Calculated properties

When Co2Ag in P-3m1 is calculated with EAM (force field), the atomic volume is 13.3 A^3/atom.

We ran HSE06+D3 on silicon(IV) oxide in Ibam, #72 (under 6 GPa) and found that its atomic volume is 10.9 A^3/atom. In the lab, SiO2 (P3121) at ambient pressure shows a volume of 12.56 Å³/atom (diffraction).

When vanadium(IV) sulfide in P3, #143 is calculated with r2SCAN+rVV10, the atomic volume is 18.3 A^3/atom.

We ran r²SCAN on Y6Mg23Sb in Fm-3m, #225 and found that its atomic volume is 24.6 A^3/atom.